Ca2AuSb (Fm-3m) by PET-OMAD-S (machine-learned potential) → G$_{Hill}$ 26.94 GPa, E$_{Hill}$ 68.08 GPa, C$_{11}$ 94.32 GPa, C$_{12}$ 24.82 GPa, C$_{44}$ 22.71 GPa, Poisson's ratio (Hill) 0.264
Zn3Al2Se6 (R3) by MACE-MPA-0 (machine-learned potential) → G$_{Hill}$ 24.16 GPa, E$_{Hill}$ 61.65 GPa, C$_{11}$ 76.52 GPa, C$_{12}$ 33.02 GPa, C$_{13}$ 24.31 GPa, C$_{33}$ 97.10 GPa
ordered In0.5Ga0.5Al4N2P3 (Cm, No. 8) by MACE-MPA-0 (machine-learned potential) → G$_{Hill}$ 39.66 GPa, E$_{Hill}$ 104.5 GPa, largest normal-mode wavenumber at the simulation cell's Brillouin-zone center 652.6 cm^-1, mixing enthalpy with respect to R3m InAl$_4$N$_2$P$_3$ and R3m GaAl$_4$N$_2$P$_3$ -4.728 meV per atom, Poisson's ratio (Hill) 0.317, Vickers hardness predicted by an empirical model 5.988 GPa
Ni-Lu-Zn compound NiLuZn (P$\bar{6}$2m, hexagonal) by SevenNet-l3i5 (machine-learned potential) → G$_{Hill}$ 16.49 GPa, E$_{Hill}$ 46.62 GPa, C$_{11}$ 103.6 GPa, C$_{12}$ 82.12 GPa, C$_{13}$ 84.96 GPa, C$_{33}$ 101.2 GPa
Fe-Au compound Fe$_3$Au$_5$ (Cmmm, orthorhombic) by PET-OMat-S (machine-learned potential) → G$_{Hill}$ 29.20 GPa, E$_{Hill}$ 81.45 GPa, Poisson's ratio (Hill) 0.395, longitudinal wave velocity of the polycrystalline aggregate 3.355 km s⁻¹, aggregate shear-wave velocity V$_S$ 1.398 km s⁻¹, Θ$_D$ (elastic) 186.8 K
Cu3Rh4Ge2 (P-3m1) by MACE-MPA-0 (machine-learned potential) → G$_{Hill}$ 60.03 GPa, E$_{Hill}$ 162.6 GPa, C$_{11}$ 303.5 GPa, C$_{12}$ 160.8 GPa, C$_{13}$ 128.0 GPa, C$_{33}$ 246.6 GPa
γ′-trinickel aluminide (Pm$\bar{3}$m, cubic) by EAM (force field) → G$_{Hill}$ 71.10 GPa, E$_{Hill}$ 189.0 GPa, C$_{11}$ 221.9 GPa, C$_{12}$ 165.8 GPa, C$_{44}$ 130.0 GPa, Poisson's ratio (Hill) 0.329; vs measured: shear modulus 77.3 GPa (L1_2), Young's modulus 201 GPa (γ', polycrystalline average), C11 223 GPa (single crystal, 300 K), C12 149 GPa, C44 124 GPa (single crystal), Poisson's ratio 0.308 (γ', polycrystalline average)
SrCoO$_6$Cl (P312, trigonal) by PET-OMat-S (machine-learned potential) → G$_{Hill}$ 50.74 GPa, E$_{Hill}$ 132.2 GPa, C$_{11}$ 237.8 GPa, C$_{12}$ 96.98 GPa, C$_{13}$ 53.88 GPa, C$_{33}$ 154.8 GPa
CdZn2HgSe3Te (Cm) by PET-OMAD-S (machine-learned potential) → G$_{Hill}$ 19.37 GPa, E$_{Hill}$ 51.76 GPa, largest normal-mode wavenumber at the simulation cell's Brillouin-zone center 199.5 cm^-1, mixing enthalpy with respect to R3m CdHg$_3$Se$_3$Te and R3m CdZn$_3$Se$_3$Te 3.976 meV per atom, Poisson's ratio (Hill) 0.336, longitudinal wave velocity of the polycrystalline aggregate 3.531 km s⁻¹
NaZnAsO4 (I-4) by SevenNet-0 (machine-learned potential) → G$_{Hill}$ 16.30 GPa, E$_{Hill}$ 43.68 GPa, C$_{11}$ 70.50 GPa, C$_{12}$ 32.05 GPa, C$_{13}$ 38.46 GPa, C$_{33}$ 53.04 GPa
In3B2As5 (R3m) by DFT (PBEsol) → G$_{Hill}$ 32.11 GPa, E$_{Hill}$ 83.38 GPa, C$_{11}$ 102.2 GPa, C$_{12}$ 44.03 GPa, C$_{13}$ 42.55 GPa, C$_{33}$ 172.8 GPa
MgHg2Zn2Se5 (I-4m2) by PET-OMAD-S (machine-learned potential) → G$_{Hill}$ 17.41 GPa, E$_{Hill}$ 47.15 GPa, C$_{11}$ 83.38 GPa, C$_{12}$ 30.32 GPa, C$_{13}$ 47.09 GPa, C$_{33}$ 68.10 GPa
cadmium metastannate (P2$_1$/m, monoclinic) by WC → G$_{Hill}$ 29.76 GPa, E$_{Hill}$ 81.80 GPa, Poisson's ratio (Hill) 0.374, longitudinal wave velocity of the polycrystalline aggregate 4.965 km s⁻¹, aggregate shear-wave velocity V$_S$ 2.225 km s⁻¹; vs measured: CdSnO3 (perovskite structure, Pnma): longitudinal speed of sound 6.33 km/s (polycrystal), transverse speed of sound 3.38 km/s (polycrystal)
La-Co-Ga compound LaCo$_2$Ga (R$\bar{3}$m, rhombohedral) by MACE-MPA-0 (machine-learned potential) (remark: doubtful: it relaxed to a cell whose proportions differ from the given one's by over 8%) → G$_{Hill}$ 37.11 GPa, E$_{Hill}$ 97.12 GPa, C$_{11}$ 192.0 GPa, C$_{12}$ 77.94 GPa, C$_{13}$ 42.94 GPa, C$_{33}$ 101.5 GPa
Ni-Zn-Ga compound NiZnGa (P4$_2$/mmc, tetragonal) by SevenNet-0 (machine-learned potential) → G$_{Hill}$ 31.36 GPa, E$_{Hill}$ 86.00 GPa, C$_{11}$ 174.0 GPa, C$_{12}$ 59.09 GPa, C$_{13}$ 92.24 GPa, C$_{33}$ 167.7 GPa
niobium mercury aluminum carbide Nb$_4$HgAlC$_2$ (P$\bar{6}$m2, hexagonal) by PET-OMat-S (machine-learned potential) → G$_{Hill}$ 87.91 GPa, E$_{Hill}$ 222.2 GPa, C$_{11}$ 271.9 GPa, C$_{12}$ 85.28 GPa, C$_{13}$ 108.9 GPa, C$_{33}$ 263.1 GPa
ZrRhPdAu (Pmmm) by MACE-MPA-0 (machine-learned potential) → G$_{Hill}$ 80.92 GPa, E$_{Hill}$ 213.8 GPa, Poisson's ratio (Hill) 0.321, longitudinal wave velocity of the polycrystalline aggregate 4.971 km s⁻¹, aggregate shear-wave velocity V$_S$ 2.552 km s⁻¹, Θ$_D$ (elastic) 333.4 K
PdAl5 (I4/mcm) by PET-MAD-S 1.6 (machine-learned potential) → G$_{Hill}$ 49.39 GPa, E$_{Hill}$ 126.9 GPa, C$_{11}$ 158.5 GPa, C$_{12}$ 55.31 GPa, C$_{13}$ 62.80 GPa, C$_{33}$ 214.6 GPa
HfZrCo2B6 (C2/m) by MACE-MPA-0 (machine-learned potential) → G$_{Hill}$ 165.2 GPa, E$_{Hill}$ 410.8 GPa, Poisson's ratio (Hill) 0.243, longitudinal wave velocity of the polycrystalline aggregate 7.733 km s⁻¹, aggregate shear-wave velocity V$_S$ 4.505 km s⁻¹, Θ$_D$ (elastic) 709.3 K
Na2AcYS4 (P2/m) by DFT (PBEsol) → G$_{Hill}$ 25.74 GPa, E$_{Hill}$ 64.20 GPa, Poisson's ratio (Hill) 0.247, longitudinal wave velocity of the polycrystalline aggregate 4.288 km s⁻¹, aggregate shear-wave velocity V$_S$ 2.485 km s⁻¹
indium gallium phosphide In$_2$Ga$_3$P$_5$ (C2, monoclinic) by PET-MAD-S 1.6 (machine-learned potential) → G$_{Hill}$ 41.49 GPa, E$_{Hill}$ 104.5 GPa, Poisson's ratio (Hill) 0.260, Vickers hardness predicted by an empirical model 6.265 GPa
Zn-Cd compound ZnCd$_2$ (Fm$\bar{3}$m, cubic) by optB88-vdW → G$_{Hill}$ 11.74 GPa, E$_{Hill}$ 32.30 GPa, C$_{11}$ 57.10 GPa, C$_{12}$ 36.24 GPa, C$_{44}$ 12.71 GPa, Poisson's ratio (Hill) 0.375
rhombohedral barium titanium oxide, at p = 4 GPa by DFT (PBEsol) → G$_{Hill}$ 79.92 GPa, E$_{Hill}$ 204.8 GPa, C$_{11}$ 310.5 GPa, C$_{12}$ 101.1 GPa, C$_{13}$ 69.21 GPa; vs measured: BaTiO3 (P4mm) at ambient pressure: Young's modulus 110 GPa (298 K, poled ceramic); BaTiO3 (tetragonal, P4mm) at ambient pressure: shear modulus 67 GPa (polycrystal, 293 K)
YGaAl2N4 (C2/m) by SevenNet-0 (machine-learned potential) → G$_{Hill}$ 56.95 GPa, E$_{Hill}$ 152.0 GPa, Poisson's ratio (Hill) 0.334, longitudinal wave velocity of the polycrystalline aggregate 6.596 km s⁻¹, aggregate shear-wave velocity V$_S$ 3.290 km s⁻¹, Θ$_D$ (elastic) 500.3 K
Na2Ge2O5 (C2/m) by MACE-MPA-0 (machine-learned potential) → G$_{Hill}$ 21.41 GPa, E$_{Hill}$ 57.79 GPa, Poisson's ratio (Hill) 0.349, longitudinal wave velocity of the polycrystalline aggregate 5.030 km s⁻¹, aggregate shear-wave velocity V$_S$ 2.419 km s⁻¹, Θ$_D$ (elastic) 338.6 K
Mn-Ni-Pd-Cu compound MnNi$_2$Pd$_2$Cu$_3$ (P4/mmm, tetragonal), superlattice period 2 + 2 by PET-OMat-S (machine-learned potential) (remark: not the ground state) → G$_{Hill}$ 52.75 GPa, E$_{Hill}$ 140.9 GPa, C$_{11}$ 208.4 GPa, C$_{12}$ 80.71 GPa, C$_{13}$ 135.4 GPa, C$_{33}$ 163.3 GPa
Sc2AlN3 (Pmmm) by DFT (LDA) → G$_{Hill}$ 179.0 GPa, E$_{Hill}$ 429.1 GPa, Poisson's ratio (Hill) 0.199, longitudinal wave velocity of the polycrystalline aggregate 10.42 km s⁻¹, aggregate shear-wave velocity V$_S$ 6.390 km s⁻¹
AgCu6In (P-6m2) by PET-OMat-S (machine-learned potential) → G$_{Hill}$ 21.31 GPa, E$_{Hill}$ 60.32 GPa, C$_{11}$ 141.3 GPa, C$_{12}$ 120.9 GPa, C$_{13}$ 87.83 GPa, C$_{33}$ 195.1 GPa
Pd-Ag-Au compound Pd$_{20}$Ag$_3$Au (I4/mmm, tetragonal) by PET-OMat-S (machine-learned potential) → G$_{Hill}$ 39.89 GPa, E$_{Hill}$ 109.9 GPa, largest normal-mode wavenumber at the simulation cell's Brillouin-zone center 206.2 cm^-1, mixing enthalpy with respect to P4/mmm Pd$_5$Au and P4/mmm Pd$_5$Ag -2.697 meV per atom, Poisson's ratio (Hill) 0.377, longitudinal wave velocity of the polycrystalline aggregate 4.163 km s⁻¹
potassium gallium hydride KGaH$_2$ (Cmcm, orthorhombic) by PET-OMat-S (machine-learned potential) → G$_{Hill}$ 11.54 GPa, E$_{Hill}$ 28.68 GPa, Poisson's ratio (Hill) 0.242, longitudinal wave velocity of the polycrystalline aggregate 3.714 km s⁻¹, aggregate shear-wave velocity V$_S$ 2.166 km s⁻¹, Θ$_D$ (elastic) 269.4 K
W-Ag compound WAg$_5$ (R32, rhombohedral) by EAM (force field) → G$_{Hill}$ 36.19 GPa, E$_{Hill}$ 98.00 GPa, C$_{11}$ 164.2 GPa, C$_{12}$ 97.51 GPa, C$_{13}$ 69.87 GPa, C$_{33}$ 202.8 GPa
Fe-Ni compound Fe$_3$Ni$_4$ (R3, rhombohedral) by EAM (force field) → G$_{Hill}$ 57.88 GPa, E$_{Hill}$ 153.2 GPa, C$_{11}$ 263.0 GPa, C$_{12}$ 101.6 GPa, C$_{13}$ 71.16 GPa, C$_{33}$ 291.7 GPa